For Cd, the first ionisation energy is 8.99 eV. The first ionisation energy of Sm is 5.64 eV. The first ionisation energy of Ag is 7.58 eV. Ar has a first ionisation energy of 15.76 eV. What is the first ionisation energy of Hg? It is 10.44 eV. The element Lr has a first ionisation energy of 4.96 eV.